## InSn2Br4Cl (I4/mcm, tetragonal)
hybrid DFT (HSE06) results
computed least direct gap: 3.24 eV

## BaLa2SBr4 (I4/mcm, tetragonal)
HSE06+D3 results
computed least direct gap: 0.35 eV
density: 5.77 g/cm³

## antifluorite Mg2Ge
hybrid DFT (HSE06) results
computed least direct gap: 1.80 eV
experiment: smallest direct gap = 1.64 eV (antifluorite, E0 transition at k = 0, tentative assignment, electroreflectance)

## HgHf(BO3)2 (R-3, rhombohedral)
hybrid DFT (HSE06) results
computed least direct gap: 4.77 eV

## NaOH·2H2O (Amm2, orthorhombic)
r2SCAN+rVV10 results
computed least direct gap: 5.18 eV

## Sc2(CN2)3 (C2/m)
hybrid DFT (HSE06) results
computed least direct gap: 4.36 eV

## LuAlF6 (Pca21, orthorhombic)
hybrid DFT (HSE06) results
computed least direct gap: 8.70 eV

## Hg3Te2Cl2 (I213)
hybrid DFT (HSE06) results
computed least direct gap: 2.87 eV
experiment: smallest direct gap = 2.82 eV (295 K, absorption edge)

## Na5PS4Br2 (Amm2, orthorhombic)
DFT (PBEsol) results
computed least direct gap: 2.69 eV

## Hg2VF6 (Imma, orthorhombic)
r2SCAN+U results
computed least direct gap: 1.51 eV

## HgNiS2 (P21/c, monoclinic)
r2SCAN+rVV10 results
computed least direct gap: 0.68 eV

## half-Heusler HfPtSn
hybrid DFT (HSE06) results
computed least direct gap: 2.47 eV

## CsInSnCl6 (P21/c, monoclinic)
HSEsol results
computed least direct gap: 4.51 eV
computed band gap with spin-orbit coupling: 4.47 eV
density: 3.53 g/cm³
energy above competing phases: 6 meV/atom

## NaAlSe2 (I-4), no spin
r2SCAN+rVV10 results
computed least direct gap: 2.35 eV

## SrTc2O8 (I-4, tetragonal)
DFT (PBE) results
computed least direct gap: 3.09 eV

## Sr3InP3 (Pnma, orthorhombic)
hybrid DFT (HSE06) results
computed least direct gap: 1.44 eV